First-principles data

When B2Zr (P6/mmm) at ambient pressure is measured, the volume is 10.18 Å³/atom (diffraction).
Task: estimate the PET-OMAD-S (machine-learned potential) result for AlB2-type B<sub>2</sub>Zr (at 2.5 GPa).
Answer: volume 10 Å³/atom

Task: estimate the SevenNet-0 (machine-learned potential) result for CuInO (Cmme) (remark: doubtful: it relaxed to a cell whose proportions differ from the given one's by over 8%).
Answer: volume 18 Å³/atom

Q: What does r2SCAN+U give for CsCuF<sub>7</sub>Ti (Cmcm)?
A: The volume is 16 Å³/atom.

Task: estimate the r2SCAN result for Cu3BSe3 (No. 146).
Answer: volume 19 Å³/atom

Experimentally, LaRh2 (Fd-3m) has a volume of 18.63 Å³/atom (diffraction).
Q: What does r2SCAN give for C15 LaRh2 (Fd-3m)?
A: The volume is 19 Å³/atom.

Q: What does PBE give for Be<sub>2</sub>NiSc (R-3m)?
A: The volume is 12 Å³/atom.

In the lab, Ga (Cmce) shows a volume of 19.59 Å³/atom (diffraction).
Task: estimate the PBE result for alpha-Ga.
Answer: volume 21 Å³/atom

Task: estimate the r2SCAN result for O<sub>4</sub>Ti<sub>3</sub> (Cmcm).
Answer: volume 10 Å³/atom